DFT results

ordered AlAs0.5Sb0.5 in P-4m2, No. 115, -2% biaxial strain in the (001) plane | PBEsol | atomic volume: 25.4 Å3/atom
rock-salt cesium fluoride, at 3 GPa | PET-OMAD-S (machine-learned potential) | atomic volume: 23.9 Å3/atom [observed: CsF (Fm-3m) at ambient pressure: volume 27.11 Å³/atom (diffraction)]